crystal	space group	case	measured	functional	remark	result
SrYGaTe4	P-1	-	-	r2SCAN	-	density 4.85 g/cm³; energy above competing phases 70 meV/atom; cohesive energy 3.82 eV/atom
SrMnSi2(010) surface	Cmcm	-	-	r2SCAN	-	surface energy 0.99 J/m²
Zn3O(SO4)2	P21/m	-	volume 12.29 Å³/atom (diffraction)	r²SCAN+rVV10	-	volume 12.1 Å³ per atom
HfPd12Al3	P4/mmm	-	-	r2SCAN	-	permittivity at 633 nm (ε1) 5.3; permittivity at 633 nm (ε2) 36
antiperovskite Ni3InN	-	-	-	r2SCAN	-	magnetic moment 0.00 μB per atom
AgS2O7	P-1	-	-	r2SCAN	-	mean on site force constant (Ag) 169 N/m; mean on site force constant (S) 1153 N/m; mean on site force constant (O) 369 N/m
Ba5As2OS	Cmc21	-	-	HSE06 + SOC	-	undoped Seebeck coefficient (a, 600 K) 80 μV/K; undoped Seebeck coefficient (b, 600 K) 351 μV/K; undoped Seebeck coefficient (b, 900 K) 301 μV/K; undoped Seebeck coefficient (c, 600 K) -529 μV/K; undoped Seebeck coefficient (c, 900 K) -455 μV/K
PdGeSe	P21/c	-	-	r2SCAN	-	calculated band gap 0.00 eV
La2PtAl6	P-3m1	-	-	r2SCAN	-	electrons per atom (filled shells, La 5d) 2.5; band centre from the Fermi level (filled shells, La 5d) -2.31 eV; electrons per atom (filled shells, La 4f) 0.2; band centre from the Fermi level (filled shells, La 4f) -1.38 eV; electrons per atom (filled shells, Pt 5d) 9.0; band centre from the Fermi level (filled shells, Pt 5d) -4.03 eV
Bi2InS4Cl	C2/m	-	-	r²SCAN+rVV10	-	electron effective mass 0.28 electron masses
ScTaRuRh	F-43m	-	-	r2SCAN	-	electrons per atom (filled shells, Rh 4d) 8.3; band centre from the Fermi level (filled shells, Rh 4d) -3.69 eV
Li4RuH6	R-3c	-	-	r2SCAN	-	electron Frohlich coupling 2.42; electron polaron binding 152 meV; electron polaron mass 1.3 m_e; hole Frohlich coupling 7.46; mean longitudinal polar phonon 61 meV
ZrTa3C4	I4/mmm	-	-	r2SCAN	-	volume 11.5 Å³ per atom
Ag2InGaO4	P-3m1	missing O atom, Wyckoff position 2d (1/3, 2/3, 0.42)	-	r²SCAN with HSE06 band edges	further charges may be stable	transition level above valence band (+1/0) 1.27 eV; transition level below conduction band (+1/0) 0.48 eV
RuAl2Sn4	C2	-	-	PET-MAD, harmonic, on a structure that the potential relaxed and DFT didn't	-	lowest optical phonon at Γ (negative if imaginary) by a learned potential 16 cm⁻¹; highest phonon at Γ without the LO shift by a learned potential 431 cm⁻¹; lowest phonon among the waves that double the cell (negative if imaginary) by a learned potential 8 cm⁻¹; most imaginary phonon (negative, or 0 if there is none) by a learned potential 0 cm⁻¹; top of the phonon spectrum by a learned potential 431 cm⁻¹; mean phonon frequency by a learned potential 176 cm⁻¹
C30H36N2O2	P-1	-	-	r²SCAN+rVV10 shifted to the HSE06 gap	-	refractive index at long wavelengths 1.79; electronic permittivity 3.20; refractive index at 589 nm 1.85; birefringence at long wavelengths 0.399; birefringence at 589 nm 0.491; Abbe number 15
lead metastannate	R-3	in the CaSnO3 lattice	unstrained PbSnO3 (Fd-3m): band gap 2.8 eV (powder, UV-vis diffuse reflectance)	r2SCAN	-	calculated band gap 2.30 eV
tungsten tetrachloride oxide	I4	-	-	r²SCAN and r²SCAN+rVV10	-	largest Pockels coefficient 10.8 pm/V; largest n3r 81.8 pm/V; largest n3r over the permittivity along the field 14.9 pm/V
magnesium disulfate	P-1	-	-	G₀W₀@r²SCAN	-	calculated excess of the least direct gap over the band gap by G0W0, before the exciton 0.00 eV
Mg2Sn2As3P(001) surface	C2	terminated by half a plane of As over Mg, from the bulk band edges	-	r²SCAN+rVV10	-	surface electron affinity 3.63 eV
HgGeTeO6	P312	-	-	r2SCAN	-	calculated band gap 1.31 eV
Cu2CdGeSe3S	Cm	-	-	r2SCAN	-	band edge's slope at 300 K (valence edge at a fixed lattice) -0.04 meV/K; band edge's zero point shift (valence edge at a fixed lattice) 8 meV; band edge's shift at 300 K (valence edge at a fixed lattice) -7 meV
La4O3N2	C2/m	-	-	r2SCAN	-	calculated band gap 1.93 eV
C4H2Cl2N2	P21/c	-	-	r²SCAN+rVV10	-	mean Bader charge (C) 0.66 e; mean Bader charge (H) 0.14 e; mean Bader charge (N) -1.26 e; mean Bader charge (Cl) -0.20 e